DFT results

At the r²SCAN level, Ca2CuIn3 in Pmm2 shows an interband ε2 (0.5 eV) of 24, an interband ε2 (0.75 eV) of 21, an interband ε2 (1 eV) of 13, an interband ε2 (1.25 eV) of 12, an interband ε2 (1.5 eV) of 23 and an interband ε2 (2 eV) of 19.
At the r²SCAN+U level, CaNiP2O7 in P-1 shows a highest phonon frequency of 1238 cm-1, a highest longitudinal phonon frequency at gamma of 1237 cm-1, a mean phonon frequency of 489 cm-1, a Debye temperature of the mean phonon frequency of 937 K, a widest phonon gap of 172 cm-1 and a zero point energy of 90.9 meV/atom.
At the r²SCAN+U level, CuHfF6 in C2/m shows a quadrupole coupling size (Hf) of 1038 MHz and a highest NQR line (Hf) of 221 MHz.
At the r²SCAN + spin-orbit coupling level, AgGaGeSe4 in I-4 shows a undoped carriers of each sign (900 K) of 7e+15 per cm³.
According to HSE, K2Al2H2O3 in C2/m has a calculated band gap of 6.21 eV.
According to r²SCAN, T2-phase Ta5GeB2 has a volume of 14.2 Å³/atom.
According to r²SCAN, MgRuF6 in R-3 has an electrons per atom (filled shells, Ru 4d) of 5.5, a band centre from the valence band top (filled shells, Ru 4d) of -4.05 eV, an electrons per atom (filled shells, F 2p) of 5.6 and a band centre from the valence band top (filled shells, F 2p) of -4.88 eV.
According to r²SCAN+U, Cs2LiFe3F12 in R-3m has an effective density of valence states at 300 K of 9.2e+19 per cm³, a distance to the next valence band of its spin of 0.44 eV and a distance to the valence top of the other spin of 0.31 eV.
According to r²SCAN, HfTiO4 in P1 (remark: signs depend on the cell's orientation) has an ions' part of the Pockels coefficient (r22) of 3.37 pm/V, an ions' part of the Pockels coefficient (r43) of 1.48 pm/V, an ions' part of the Pockels coefficient (r32) of 1.37 pm/V, an ions' part of the Pockels coefficient (r61) of 1.48 pm/V, an ions' part of the Pockels coefficient (r12) of 1.48 pm/V and an ions' part of the Pockels coefficient (r11) of 1.16 pm/V.
According to r²SCAN+U, CaNiPtO4 in Imma has an elastic constant (C11) of 180 GPa, an elastic constant (C12) of 79.6 GPa, an elastic constant (C13) of 145 GPa, an elastic constant (C22) of 260 GPa, an elastic constant (C23) of 140 GPa and an elastic constant (C33) of 186 GPa.
According to HSE, LaB2O4Br in P-1 has a calculated band gap of 5.50 eV.
At the AM05 level, Ni2InSn3 in P42/mcm (remark: doubtful: it includes the strain energy of another functional's geometry) shows a formation energy of -0.24 eV/atom.
According to r²SCAN+rVV10 with HSE06 band edges, a Tb substitutional on Cu in CuSbS3 in R-3 (defect formation energy minimized over growth conditions) (remark: further charges may be stable) has a formation energy with Fermi level at valence band top (charge +2) of -0.27 eV, a formation energy with Fermi level at valence band top (charge +1) of 0.56 eV and a formation energy with Fermi level at valence band top (charge 0) of 1.42 eV.
According to r²SCAN, CuNiFe4O8 in C2/m has a mean spins with what they induce (Cu) of 0.85 μB and a mean spins with what they induce (Ni) of 1.86 μB.
According to r²SCAN, NiPd2Al3 in P4/mmm has a mean Bader charge (Ni) of -1.79 e, a mean Bader charge (Pd) of -1.80 e and a mean Bader charge (Al) of 1.80 e.
According to HSE, an Al substitutional on Zn in MgZn2O3 in I4/mmm (doped with 10% aluminum) has a calculated widest gap near the Fermi level of 2.929 eV and a calculated gap between filled and empty levels of 0.000 eV. Experiment gives MgZn2O3 (alloy, P63mc) a band gap of 3.99 eV (film, optical transmission).
At the r²SCAN with HSE06 band edges level, O on N's site in Mg3MoN4 in Pmn21 (site 4b at 0.23 0.68 0.6) (remark: further charges may be stable) shows a zero phonon line (hole capture at charge 0) of 3.32 eV, a relaxation energy (hole capture at charge 0) of 0.82 eV, a mean phonon energy (hole capture at charge 0) of 81 meV, a lower bound on the Huang Rhys factor (hole capture at charge 0) of 10.2, a classical barrier to nonradiative capture (hole capture at charge 0) of 1.90 eV and an emission peak if radiative (hole capture at charge 0) of 2.50 eV.
At the r²SCAN+rVV10 level, Cu2As4S3Cl2 in P21/m shows an exfoliation energy of 27.2 meV/Å², an exfoliation energy of 105 meV/atom, a layer step in vacuum level of 0.99 eV, a layer thickness between outermost nuclei of 4.14 Å and a layer spacing in the crystal of 5.75 Å.
At the r²SCAN+DMFT at 600 K with a fixed double counting, paramagnetic level, MnFeAl2 in I4/mmm (double counting: fixed, bands: r2scan, kelvin: 600) shows a paramagnet's gap by DMFT of 0.0 eV, a paramagnet's largest lasting local moment along one axis by DMFT of 1.90 μB and a largest instantaneous local moment along one axis by DMFT of 2.46 μB.
At the r²SCAN+rVV10 level, C8H9NOS in P-1 shows an electron effective mass of 6.40 m_e.
According to r²SCAN + spin-orbit coupling, Co3Ir2 in C2/m has a spin magnetisation of 1.31 T.
According to SevenNet-l3i5 (machine-learned potential), La2TaNbO8 in C2 has a bulk modulus of 111 GPa.
At the r²SCAN with HSE06 band edges level, the Hf/BAs (110) interface (remark: this method failed a lab check: a barrier's change between two contacts on one III–V crystal; this method failed a lab check: a barrier's change between two nitrides or other such compounds on Si or Ge) shows an electron barrier of 1.08 eV and a hole barrier of 0.679 eV.
According to r²SCANh, Bi substituting for Nb in ferroelectric LiNbO3 in R3c (1 in 8) has a calculated widest gap near the Fermi level of 3.247 eV and a calculated gap between filled and empty levels of 3.247 eV. Experimentally, undoped LiNbO3 (ferroelectric, R3c) has an optical gap of 3.78 eV (direct, optical absorption).